First-principles data

beta-dipotassium chromate by r²SCAN0 -> calculated smallest direct gap 5.73 eV
tetragonal N2 Sr1 Ti1 (space group P4/nmm) by DFT-HSE06 -> calculated smallest direct gap 1.99 eV, calculated band-gap energy (incl. SOC) 1.97 eV, crystal density 4.72 g/cc, ΔE vs. competing phases -147 meV/atom; vs experimental value: band gap 1.63 eV (polycrystal, optical absorption edge)
orthorhombic N1 S3 Sm3 (space group Pnma) by DFT-HSE06 (remark: 4f levels left out) -> calculated smallest direct gap 2.09 eV
monoclinic Nd2 O4 (space group C2/m) by DFT-HSE06 (remark: 4f levels left out) -> calculated smallest direct gap 5.48 eV
orthorhombic Ag2 Se4 Sn1 Sr1 (space group I222) by DFT-HSE06 -> calculated smallest direct gap 1.02 eV
monoclinic La2 O9 Sc4 (space group C2/m) by DFT-HSE06 -> calculated smallest direct gap 4.64 eV
orthorhombic GdCo2CmO6 (space group Pmc21) by DFT-HSE06 -> calculated smallest direct gap 2.68 eV, calculated band-gap energy (incl. SOC) 2.12 eV
SrSbS2F (space group P4/nmm) by HSE06+D3 -> calculated smallest direct gap 0.38 eV, calculated band-gap energy (incl. SOC) 0.28 eV, crystal density 4.65 g/cc, ΔE vs. competing phases 38 meV/atom
orthorhombic Ba1 Cd1 F4 (space group Cmc21) by DFT-HSE06 -> calculated smallest direct gap 6.33 eV
EuWO4 (space group I41/a) by HSEsol -> calculated smallest direct gap 1.93 eV
tetragonal Ge1 S4 Th1 (space group I41/amd) by DFT-HSE06 -> calculated smallest direct gap 2.08 eV, calculated band-gap energy (incl. SOC) 1.89 eV, calculated direct band gap with SOC 2.02 eV
La2MgO4 (space group Cmce) by DFT-HSE06 -> calculated smallest direct gap 4.85 eV, calculated band-gap energy (incl. SOC) 4.82 eV, crystal density 6.34 g/cc, ΔE vs. competing phases 58 meV/atom
Al6Ge5 (space group R-3c) by DFT-HSE06 -> calculated smallest direct gap 1.12 eV, calculated band-gap energy (incl. SOC) 0.78 eV
hexagonal Cd3 P3 Pr1 (space group P63/mmc) by DFT-HSE06 (remark: 4f levels left out) -> calculated smallest direct gap 1.46 eV, calculated band-gap energy (incl. SOC) 0.96 eV
tetragonal Cl1 O4 Sb2 Tb1 (space group P4/mmm) by DFT-HSE06 (remark: 4f levels left out) -> calculated smallest direct gap 2.46 eV, calculated band-gap energy (incl. SOC) 1.67 eV, calculated direct band gap with SOC 2.44 eV
Rb3KMg2Cl8 (space group P-3m1) by r²SCAN+rVV10 -> calculated smallest direct gap 5.50 eV
rhombohedral Ge1 I2 Tm2 (space group R-3m) by r²SCAN+rVV10 (remark: 4f levels left out) -> calculated smallest direct gap 0.81 eV, calculated band-gap energy (incl. SOC) 0.23 eV, calculated direct band gap with SOC 0.78 eV
MnTcO3 (space group Pnma) by DFT-HSE06 -> calculated smallest direct gap 2.03 eV
monoclinic Li2 Na2 P2 S6 (space group C2/m) by DFT-r2SCAN -> calculated smallest direct gap 3.40 eV
orthorhombic Be2 S3 Zn1 (space group Fdd2) by DFT-HSE06 -> calculated smallest direct gap 4.10 eV, calculated band-gap energy (incl. SOC) 4.08 eV
monoclinic Na5 S5 U1 (space group C2/m) by DFT-HSE06 -> calculated smallest direct gap 2.67 eV
monoclinic Cu1 O4 P1 (space group C2/c) by DFT-r2SCAN -> calculated smallest direct gap 0.95 eV
AcFeIO6 (space group P312) by DFT-HSE06 -> calculated smallest direct gap 1.47 eV, calculated band-gap energy (incl. SOC) 1.13 eV
rhombohedral O12 Sc4 Ti3 (space group R-3) by DFT-HSE06 -> calculated smallest direct gap 4.27 eV
monoclinic Ag1 F8 Ga1 Hg2 (space group C2/m) by DFT-HSE06 -> calculated smallest direct gap 1.99 eV, calculated band-gap energy (incl. SOC) 1.71 eV, calculated direct band gap with SOC 1.92 eV
TlGdSe4 (space group P4/nbm) by r²SCAN+rVV10 -> calculated smallest direct gap 1.58 eV, calculated band-gap energy (incl. SOC) 0.70 eV
monoclinic O8 Ta2 Zn3 (space group C2/c) by DFT-HSE06 -> calculated smallest direct gap 5.46 eV, calculated band-gap energy (incl. SOC) 5.46 eV, calculated direct band gap with SOC 5.46 eV; vs experimental value: band gap 4.5 eV (powder, UV-Vis diffuse reflectance)
halite (common salt) by DFT-HSE06 -> calculated smallest direct gap 6.65 eV; vs experimental value: band gap 8.6 eV (298 K)
orthorhombic lanthanum orthotantalate by GW (G0W0 from r²SCAN) -> calculated smallest direct gap 5.65 eV, quasiparticle renormalization factor Z at the VBM 0.76, Z_CBM 0.81, calculated band-gap energy (incl. SOC) 5.41 eV, calculated direct band gap with SOC 5.60 eV
AgCuZrTe3 (space group C2/m) by DFT-HSE06 -> calculated smallest direct gap 0.82 eV, calculated band-gap energy (incl. SOC) 0.53 eV
monoclinic Li2 Pu1 S4 Tl2 (space group C2/m) by DFT-HSE06 -> calculated smallest direct gap 1.83 eV
orthorhombic Br1 F3 Ru1 (space group Cmmm) by DFT-HSE06 -> calculated smallest direct gap 2.73 eV